Calculated properties

According to r2SCAN+rVV10, Sr6SeS5 [C2/m] has a bandgap pressure coefficient αP of -38.9 meV/GPa, a computed volumetric deformation potential of the energy gap of 2.06 eV, a computed volume deformation potential of the minimum direct band gap of 1.62 eV and a bulk modulus (K) of 52.9 GPa.
According to r2SCAN+D3(BJ), Rb2WO2F4 [C2/m] has an average volume per atom of 16.3 A^3/atom.
According to r2SCAN+rVV10, Na5AsS4Cl2 [Amm2] has an average partial charge on sodium by Bader partitioning of 0.87 e, an average partial charge on arsenic by Bader partitioning of 1.24 e, an average partial charge on sulfur by Bader partitioning of -0.95 e and an average partial charge on chlorine by Bader partitioning of -0.89 e.
According to HSE06+D3(BJ), TiPtS2Se2 [P-3m1] (at 4.5 GPa) has an average volume per atom of 17.5 A^3/atom.
At the r²SCAN level, Rh5GeB2 [Immm] shows a resistivity × MFP, worst axis of 22.0 ×10⁻¹⁶ Ω m².
According to HSE06, Sr2ZrTiN4 [P4mm] has a computed Eg of 2.04 eV.
According to r²SCAN, GdCo2Si2 [I4/mmm] has a mean Bader atomic volume of gadolinium of 15.9 Å³, a mean Bader atomic volume of cobalt of 13.6 Å³ and a mean Bader atomic volume of silicon of 15.0 Å³.
According to PBEsol, a Cr-for-Hf substitution (CrHf) in hafnium triselenide (HfSe3) [P21/m] (1 in 8) has a total spin moment per cell of 2 μB and a largest on-site spin moment of 2.856 μB.
As measured, PbSe (Fm-3m) has a shear modulus of 25.9 GPa (clausthalite), a Young's modulus of 64.8 GPa, a Poisson's ratio of 0.291 (isotropic average of measured elastic constants), a C11 of 123.7 GPa (300 K) and a C12 of 19 GPa (300 K). According to r²SCAN, rocksalt lead monoselenide has a modulus of elasticity in shear (isotropic) of 29.6 GPa, a Young's modulus (isotropic average) of 74.5 GPa, a Poisson coefficient ν in the isotropic approximation of 0.260, a C11 of 128 GPa, a C12 of 13.4 GPa and a C13 of 13.4 GPa.
At the r2SCAN+rVV10 level, Y3ZrSb4 [P2/c] shows a mean Bader atomic volume of yttrium of 16.6 Å³, a mean Bader atomic volume of zirconium of 16.8 Å³ and a mean Bader atomic volume of antimony of 39.5 Å³.
According to r2SCAN with HSE06 band edges, a Ba-on-K antisite defect (BaK) in KBaYSi2O7 [P21/c] (remark: further charges may be stable) has a N_unpaired (q = +1) of 0.00 and a N_unpaired (q = 0) of 1.
At the r²SCAN level, PtCuAu3 [C2/c] shows a N(EF) including spin-orbit coupling of 0.35 per eV per atom.